Q: What does r²SCAN give for Zn₂Ni₂Sr₃As₄ (P3̄m1)?
A: The net magnetic moment is 0.0 μB per atom.

Task: estimate the r²SCAN result for Sc₃As₂Se (Immm).
Answer: net magnetic moment 0.0 μB per atom

Q: What does r2SCAN+rVV10 give for CsKPaBr6 (P-31c)?
A: The net magnetic moment is 0.1 μB per atom.

Q: What does r2SCAN+rVV10 give for GdSbSe (P4/nmm)?
A: The net magnetic moment is 0.0 μB per atom.

Task: estimate the vdW-DF-cx result for Heusler InMnCu₂.
Answer: net magnetic moment 0.9 μB per atom
Experiment gives it a saturation moment per atom of 0.988 μB (L2_1).

Task: estimate the r2SCAN+rVV10 result for VTiS₂Se₂ (P3̄m1).
Answer: net magnetic moment 0.2 μB per atom

Task: estimate the r²SCAN result for Y4RhPd15 (P4/mmm) (remark: the magnetic order is undecided).
Answer: net magnetic moment 0.0 μB per atom

Task: estimate the r2SCAN+rVV10 result for AuMn₄C₂As(112̄0) (P6̄m2) (d_slab = 4.4 Å).
Answer: net magnetic moment 1.5 μB per atom

Q: What does r2SCAN+rVV10 give for Th₄Ba₂LiKN₃F₁₃ (Cmmm)?
A: The net magnetic moment is 0.0 μB per atom.

Task: estimate the r²SCAN result for Am₂Ce₃O₁₀ (C2/m).
Answer: net magnetic moment 0.0 μB per atom

Task: estimate the r2SCAN+rVV10 result for CsScCl3 (P63/mmc).
Answer: net magnetic moment 0.0 μB per atom

Q: What does r2SCAN+rVV10 give for C10H8CuN2O6PV (P-1)?
A: The net magnetic moment is 0.0 μB per atom.

Task: estimate the HSE12s result for Ni₂Au₂TeO₆ (C2/m) (remark: not the ground state).
Answer: net magnetic moment 0.4 μB per atom

Task: estimate the r2SCAN+rVV10 result for Ni₂TeS₂ (P1̄).
Answer: net magnetic moment 0.0 μB per atom

Task: estimate the r2SCAN+U+rVV10 result for KAgFe2Br8 (P-3).
Answer: net magnetic moment 0.0 μB per atom

Q: What does r²SCAN give for gunningite (ZnSO₄·H₂O)?
A: The net magnetic moment is 0.0 μB per atom.

Task: estimate the r2SCAN+U result for Cu4OF6 (P42/nmc).
Answer: net magnetic moment 0.0 μB per atom

Q: What does r2SCAN+rVV10 give for Ba₆As₂PO (P2₁/c)?
A: The net magnetic moment is 0.1 μB per atom.

Task: estimate the PBEsol result for MnCu14Ge (P4/mmm).
Answer: net magnetic moment 0.3 μB per atom

Q: What does r2SCAN+U give for Lu₂Ge₂O₇ (C2/m)?
A: The net magnetic moment is 0.0 μB per atom.

Q: What does HSE06 give for M'-TaGdO₄?
A: The net magnetic moment is 1.2 μB per atom.
As measured, TaGdO4 (C2/c) has a saturation moment per atom of 1.147 μB (powder, saturating magnetisation at 2 K and 9 T).

Task: estimate the HSE06 result for KNaLiNiO2 (I-4m2).
Answer: net magnetic moment 0.2 μB per atom

Task: estimate the WC result for InAu₆Cr (P4/mmm) (FM spin arrangement).
Answer: net magnetic moment 0.5 μB per atom

Task: estimate the r2SCAN+rVV10 result for FeGeTe₃ (C2/m).
Answer: net magnetic moment 0.0 μB per atom

Q: What does optB86b-vdW give for 4H-PbI2 (P63mc)?
A: The net magnetic moment is 0.0 μB per atom.

Task: estimate the HSE06+D3(BJ) result for VHf₂Se₄Te₂ (C2/m).
Answer: net magnetic moment 0.2 μB per atom

Q: What does r²SCAN give for WLaSr₃N₅ (P1̄)?
A: The net magnetic moment is 0.0 μB per atom.

Q: What does HSE06 give for CrCsTe₂ (R3m)?
A: The net magnetic moment is 0.8 μB per atom.

Task: estimate the r2SCANh result for InCu₂BSe₄ (I4̄).
Answer: net magnetic moment 0.0 μB per atom

Q: What does r²SCAN give for MnNiSn (F-43m)?
A: The net magnetic moment is 1.2 μB per atom.

Task: estimate the r2SCAN+U result for CuHgH2F6 (P21/c).
Answer: net magnetic moment 0.0 μB per atom

Task: estimate the r²SCAN result for Fe₃Mn₂Ge (I4₁/amd).
Answer: net magnetic moment 2.4 μB per atom